According to PBE+D3(BJ), a sheet of CdZnP2S6 (C2) (1 layer) has a cleavage energy E_cl of 0.3 J/m^2. According to PET-OMat-S (machine-learned potential), rock salt strontium selenide (Fm-3m, no. 225) has a cell volume per atom of 31 A^3/atom. As measured, SrSe (Fm-3m) has a volume of 30.23 Å³/atom (diffraction). According to rSCAN, ZB indium phosphide (at 2 GPa) has an electron effective mass of 0.08 m0. In the lab, InP (F-43m) at ambient pressure shows an electron mass of 0.077 m_e (conductivity). According to PBE, Ba2V5O9 (P4/mmm, no. 123) has a cell volume per atom of 11 A^3/atom.